Calculated properties

AuAlTe₂ (gold aluminum telluride) (space group Ibam) by r2SCAN+D4, averaged at 300 K → avg. mh* 0.40 m_e
Na2NiSe2 (space group Cmc21) by HSE06 → calculated energy gap 1.93 eV
TiWGe (titanium tungsten germanide) (space group R3m) by MACE-MPA-0 (machine-learned potential) (remark: doubtful: it relaxed to a cell whose proportions differ from the given one's by over 8%) → softest optical mode frequency at q = 0 (negative if unstable) 20.22 cm⁻¹
NiCu2Al (space group F-43m) by EAM (force field) (remark: without LO-TO splitting) → highest Γ-point phonon frequency 278 cm⁻¹
P₃N₃Br₆ (space group R3m) by r2SCAN+D4 → volume per atom 29.6 Å³ per atom [expt.: P3N3Br6 (Pnma): volume 26.67 Å³/atom (diffraction)]
Li₂Tm₃PS₄ (space group R3m), temperature: 300 by PBEsol → average lattice thermal conductivity of the isotopically pure crystal at 300 K (BTE, PBEsol) 5.95 W/(m·K), four-phonon scattering fraction for heat-carrying phonons at 300 K (BTE, PBEsol) 10 %, Λ50 (PBEsol phonon BTE, 300 K) 33.5 nm
HoWB₄ (holmium tungsten boride) (space group Cmmm) by PBE → volume per atom 10.6 Å³ per atom
GaN (gallium nitride), P = 8 GPa by PBE0@PBE → calculated minimum direct band gap 4.187 eV [expt.: GaN (wurtzite, P63mc) at ambient pressure: band gap 3.4 eV (optical)]
YTh₃O₄Te₄ (space group P4mm), without spin polarization by r²SCAN → volume per atom 22.4 Å³ per atom
rock salt PbS, (001)-plane biaxial strain: +3.6% by PET-MAD-S 1.6 (machine-learned potential) → elastic strain energy 27.66 meV/atom, half-trace of the in-plane stress tensor (compression negative) 4.177 GPa
rock-salt NbC (space group Fm-3m), -0.8% biaxial strain in the (111) plane by MEAM (force field) → elastic strain energy 2.968 meV/atom, half-trace of the in-plane stress tensor (compression negative) -5.054 GPa
NaZnAs (space group F-43m) by r2SCAN+rVV10 → ρ 4.50 g/cm^3, energy above the lowest-energy combination of other phases 149 meV/atom, cohesive energy 2.34 eV atom⁻¹
RbCrTi3O8 (space group Cm) by r2SCAN+rVV10 → shear modulus of elasticity 55 GPa, E-modulus 146 GPa
Cu₂SiS₃ (space group Cmc2₁) by r²SCAN → volume per atom 17.4 Å³ per atom
LiCu₂Ge (lithium copper germanide) (space group Fm3̄m) by PBEsol → K0 105 GPa
CaO (calcium oxide) (space group P6₃/mmc) by r2SCAN+rVV10 → calculated energy gap 3.97 eV [expt.: CaO (rock-salt, Fm-3m): band gap 7.09 eV]